First-principles data

Sm₂MgGe₂ (samarium magnesium germanide) (P4/mbm, tetragonal) was studied in PBE, where its mean atomic volume equals 23.8 Å3/atom.
Within r²SCAN+rVV10, nitronium nitrate (N2O5) (P63/mmc) is found to have a mean atomic volume of 11.3 Å3/atom. Measurements on it find a volume of 11.89 Å³/atom (diffraction).
Within PBEsol, zinc-blende CdS is found to have a mean atomic volume of 24.8 Å3/atom. In the lab, it shows a volume of 24.81 Å³/atom (diffraction).
NiSi₃P₄ (I4̄2m, tetragonal) ((001) in-plane biaxial strain of -3%) was studied in PET-OMat-S+D3(BJ) (machine-learned potential), where its mean atomic volume equals 16.6 Å3/atom. In experiments on unstrained NiSi3P4 (I-42m), the volume is 17.22 Å³/atom (diffraction).
Within r²SCAN+rVV10, CsC (cesium carbide) (Pnma, orthorhombic) is found to have a mean atomic volume of 30.4 Å3/atom.
Within r²SCAN+rVV10, CaTiFe₄P₄ (calcium titanium iron phosphide) (P4/mmm, tetragonal) is found to have a mean atomic volume of 12.8 Å3/atom.
Within PBEsol, InSb (indium antimonide) (under 4 GPa pressure) is found to have a mean atomic volume of 32.1 Å3/atom. When InSb (F-43m) at ambient pressure is measured, the volume is 33.98 Å³/atom (diffraction).
NaNCO (R3m, rhombohedral) ((112̄0) in-plane biaxial strain of +2%) was studied in AM05, where its mean atomic volume equals 15.2 Å3/atom. In experiments on unstrained NaNCO (R3m), the volume is 13.93 Å³/atom (diffraction).
intermetallic Mo₁₃Fe₃Pt₁₆ (Cmmm, orthorhombic) was studied in r²SCAN, where its mean atomic volume equals 15.0 Å3/atom.
Cs4GeSi2Te6 (P1) was studied in r²SCAN, where its mean atomic volume equals 43.8 Å3/atom.
Within r²SCAN, LaAuSi (lanthanum gold silicide) (Imma, orthorhombic) is found to have a mean atomic volume of 23.2 Å3/atom.
MgMoO₄ (magnesium molybdenum oxide) (P4̄2₁m, tetragonal) was studied in BEEF-vdW, where its mean atomic volume equals 11.4 Å3/atom. In the lab, MgMoO4 (C2/m) shows a volume of 13.23 Å³/atom (293 K, diffraction).